Calculated properties

QSGW run on LiScAuAl (F-43m, #216) finished: calculated band-gap energy = 0.73 eV
r2SCAN+U run on ZnMn3(P2O7)2 (P21/c) finished: calculated band-gap energy = 3.38 eV
HSE06 run on As2P (P1, #1) finished: calculated band-gap energy = 1.08 eV
r2SCAN run on AuAl (Pnma, #62) finished: calculated band-gap energy = 0.00 eV; vs experiment: AuAl (phase not stated): band gap 0 eV (metallic, no gap)
HSE06 run on C10H8N2O2 (Pc, #7) finished: calculated band-gap energy = 4.07 eV
HSE06 run on CuSiS3 (C2/m, #12) (remark: doubtful) finished: calculated band-gap energy = 0.96 eV
HSE06 run on Na3Mn2AsO6 (C2/m) finished: calculated band-gap energy = 2.61 eV
HSE06 run on PmCuOS (P4/nmm, #129) (remark: 4f levels left out) finished: calculated band-gap energy = 2.85 eV
HSE06 run on CsRbThCl6 (P-31c, #163) finished: calculated band-gap energy = 6.62 eV
HSE06 run on C14H8Cl2N4O2 (C2/m, #12) finished: calculated band-gap energy = 4.62 eV
HSE06 run on GeO2 (P21/c) finished: calculated band-gap energy = 3.95 eV; vs experiment: GeO2 (rutile, P42/mnm): band gap 4.68 eV (10 K, optical absorption)
r2SCAN run on Sn4GeS5 (I4) finished: calculated band-gap energy = 0.59 eV
r2SCAN run on AgGaAl (I4mm) finished: calculated band-gap energy = 0.00 eV
r2SCAN run on Sr2As2S5 (Pca2_1, #29) finished: calculated band-gap energy = 1.56 eV
HISS run on Na2IrF6 (P-31m, #162), pressurized to 5 GPa finished: calculated band-gap energy = 3.23 eV
r2SCAN+D3 run on Tl2BiP2S7 (C2/c, #15) (remark: D3 may have made this false) finished: calculated band-gap energy = 2.32 eV
r2SCAN+rVV10 run on Rb2Y2Te3Se (P3m1, #156) finished: calculated band-gap energy = 1.53 eV
HISS run on WSCl4 (P-1, #2), pressurized to 1 GPa finished: calculated band-gap energy = 3.12 eV
r2SCAN+U run on Ca6VO8 (Fm-3m, #225) finished: calculated band-gap energy = 1.11 eV
r2SCAN+rVV10 run on FrGdSe2 (R-3m, #166) finished: calculated band-gap energy = 2.15 eV
r2SCAN+U run on NaCoFeF6 (P-31c, #163) finished: calculated band-gap energy = 2.39 eV
HISS run on Ti4Nb4Rh (I4/mmm), (100) surface, 9.6 Å film finished: calculated band-gap energy = 0.00 eV
r2SCAN run on TaMn3 (P3m1, #156) finished: calculated band-gap energy = 0.00 eV
r2SCAN run on CsGaS2-mC16 finished: calculated band-gap energy = 3.76 eV